Calculated properties

compound	space group	method	result	measured
brannerite-type MgV2O6	C2/m	r2SCAN meta-GGA	enthalpy of formation -2.66 eV/atom	formation enthalpy -2.534 eV/atom (298 K, Kubaschewski's thermochemical tables)
β-diplatinum silicide	-	WC	cell volume per atom 14.5 Å3/atom	Pt2Si (I4/mmm): volume 15.49 Å³/atom (diffraction)
Ta5C4	P-3m1	DFT (PBE)	cell volume per atom 12.1 Å3/atom	-
orthorhombic potassium tin iodide	Cmcm	HSE06 hybrid DFT	calculated smallest valence-to-conduction band separation at the same k-point 2.49 eV; bandgap calculated with spin–orbit coupling (SOC) 2.17 eV	-
rhombohedral LuHCl2	R3m	HSE06 hybrid DFT	calculated smallest valence-to-conduction band separation at the same k-point 5.38 eV	-
rhombohedral europium(II) carbonate	R3m	r2SCAN meta-GGA	max. atomic moment 6.78 Bohr magnetons; net magnetization 1.29 T; lowest energy among non-FM spin configurations, referenced to FM 4 meV per magnetic atom	-
tetragonal SrPd2Si2	I4/mmm	PET-OMAD-S (machine-learned potential)	bulk elastic modulus 95 GPa	-
SrMgAsH	P3m1	r2SCAN meta-GGA	electronic contribution to the dielectric constant 6.91; lowest zone-centre optical mode frequency 99 cm-1; max. Gamma-point phonon frequency (incl. LO/TO splitting) 1109 cm-1; mean infrared-active phonon frequency 123 cm-1	-
hexagonal CeMg6Zn3	P6/mmm	r2SCAN meta-GGA	ρ_calc 3.76 g/cm3; E_hull (compound itself excluded from the hull) 140 meV per atom; cohesive energy of the solid 1.88 eV/atom; D(EF) 0.50 per eV per atom	-
orthorhombic Cs2AgF6	Cmcm	r2SCAN meta-GGA	cell volume per atom 19.1 Å3/atom	-
hexagonal ZnPt	P-6m2	PET-OMat-S (machine-learned potential)	wavenumber of the lowest-lying optical phonon at the Brillouin zone centre (negative if imaginary) 108.6 cm-1	-
orthorhombic TlInCl2	Pmma	HSE06 hybrid DFT	calculated smallest valence-to-conduction band separation at the same k-point 1.70 eV	-
tetragonal NaMgBi	P4/nmm	r2SCAN+rVV10	cell volume per atom 28.3 Å3/atom	-
hexagonal ZrBe5	P6/mmm	r2SCAN meta-GGA	ρph(300 K) along the best-conducting direction (r2SCAN) 30.42 μΩ·cm; resistivity ratio of the least conductive to the most conductive direction at the r2SCAN level 1.04; resistivity due to phonon scattering at 77 K, calculated with Ziman's formula 3.32 μΩ·cm; r2SCAN phonon-limited TCR at 300 K 0.44 % per K; Drude momentum relaxation time at T = 300 K calculated with r²SCAN 12.2 fs; plasma energy ħω_p (r2SCAN) 3.59 eV	-
rock-salt zinc oxide	-	DFT (PBEsol)	transverse sound velocity vt of the polycrystalline aggregate 3.162 km s⁻¹; θD^el 495.2 K	ZnO (P63mc): transverse speed of sound 2.73 km/s (303 K), Debye temperature 440 K (calorimetric, adiabatic calorimetry below 20 K)
tetragonal HfZrCN	P4/mmm	DFT (PBEsol)	single-crystal elastic constant C13 104.3 GPa; single-crystal elastic constant C33 584.4 GPa; single-crystal elastic constant C44 172.5 GPa; ħω_p (directional average) 6.252 eV; ωp (basal plane) 6.107 eV; ħω_p,c 6.531 eV	-